When Ta5Se2 [I4/mmm, tetragonal] is calculated with r2SCAN+rVV10, the cell volume per atom is 18.8 Å³ per atom.
We ran r2SCAN on HfAs2 [Pnma, orthorhombic] and found that its cell volume per atom is 18.7 Å³ per atom.
We ran r2SCAN on LaBiFe2O6 [R3, rhombohedral] and found that its cell volume per atom is 12.2 Å³ per atom.
We ran SG4 on MgRuGa [Pmmm, orthorhombic] (under biaxial strain of +1.6% in the (100) plane) and found that its cell volume per atom is 18.3 Å³ per atom.
When RbKNaP [P63mc, hexagonal] is calculated with HSE06, the cell volume per atom is 32.4 Å³ per atom.
When Mg9V10O24 [P-1, triclinic] is calculated with r2SCAN+U, the cell volume per atom is 10.6 Å³ per atom.
We ran SevenNet-0 (machine-learned potential) on ZrTa3AlSn [Aem2] (1 + 1 superlattice) and found that its cell volume per atom is 19.5 Å³ per atom.
We ran r2SCAN+rVV10 on AcOAt [P4/nmm, tetragonal] and found that its cell volume per atom is 29.6 Å³ per atom.
We ran r2SCAN+U on LiMnVF6 [P321, trigonal] and found that its cell volume per atom is 11.3 Å³ per atom. Experiment gives it a volume of 11.32 Å³/atom (293 K, diffraction).
We ran r2SCAN on Ba3ZnGe2O8 [P-3m1, trigonal] and found that its cell volume per atom is 15.0 Å³ per atom.
When ordered Ba0.5Sr0.5Se0.75Te0.25 [I4/mmm, tetragonal] (under an applied pressure of 2 GPa) is calculated with HSE06, the cell volume per atom is 34.1 Å³ per atom.
When Sn9Si7 [P3m1] (at 6 GPa) is calculated with MACE-MPA-0 (machine-learned potential), the cell volume per atom is 26.1 Å³ per atom.
When CuSn2As3 [Cc, monoclinic] is calculated with r2SCAN+rVV10, the cell volume per atom is 25.2 Å³ per atom.
When huntite-type CeSc3(BO3)4 is calculated with r2SCAN+U, the cell volume per atom is 11.1 Å³ per atom. Experimentally, it has a volume of 11.03 Å³/atom (diffraction).
When In2Te2S [Imm2, orthorhombic] is calculated with r2SCAN+rVV10, the cell volume per atom is 32.7 Å³ per atom.
We ran r2SCAN on HfFeSi3 [C2221, orthorhombic] and found that its cell volume per atom is 13.8 Å³ per atom.
When Hf3SiN [Cmcm, orthorhombic] is calculated with r2SCAN, the cell volume per atom is 15.8 Å³ per atom.
When Hf2Nb3N4 [P-3m1, trigonal] is calculated with PET-OMat-S (machine-learned potential), the cell volume per atom is 12.3 Å³ per atom.
We ran HSE06 on LuMoO4Br [P-1, triclinic] and found that its cell volume per atom is 17.4 Å³ per atom.
When Mo2Mn3Co [R-3m, rhombohedral] is calculated with r2SCAN, the cell volume per atom is 12.9 Å³ per atom.
We ran r2SCAN on Zr6NbZn5 [Immm, orthorhombic] and found that its cell volume per atom is 18.8 Å³ per atom.
We ran LDA on LiRuF6 [P312, trigonal] and found that its cell volume per atom is 10.8 Å³ per atom.
We ran r2SCAN on CaCuGeH [P4/nmm, tetragonal] and found that its cell volume per atom is 15.7 Å³ per atom.
We ran r2SCAN+rVV10 on LuAg3Br6 [P-31c, trigonal] and found that its cell volume per atom is 27.7 Å³ per atom.
We ran SevenNet-0 (machine-learned potential) on RuPdNi2B2 [Fmm2] (-0.8% biaxial strain in the (010) plane) and found that its cell volume per atom is 10.4 Å³ per atom.
We ran PBEsol on PdAu3 [I4/mmm, tetragonal] and found that its cell volume per atom is 16.3 Å³ per atom.
When ordered Rb0.5K0.5Sn0.5Si1.5As3 [C2/c, monoclinic] is calculated with r2SCAN, the cell volume per atom is 27.2 Å³ per atom.
We ran r2SCAN on Ni3Co2 [C2/c, monoclinic] and found that its cell volume per atom is 10.6 Å³ per atom.
We ran r2SCAN+U on FeGa2SnO6 [P1, triclinic] and found that its cell volume per atom is 10.6 Å³ per atom.
We ran r2SCAN+rVV10 on Sr3ZnO [Pm-3m] and found that its cell volume per atom is 27.1 Å³ per atom.
When TiSb [P213, cubic] is calculated with PBEsol, the cell volume per atom is 19.0 Å³ per atom. Experiment gives TiSb (P63/mmc) a volume of 22.91 Å³/atom (diffraction).
We ran PBEsol on Li2CdSiS2Te2 [Fmm2, orthorhombic] and found that its cell volume per atom is 24.5 Å³ per atom.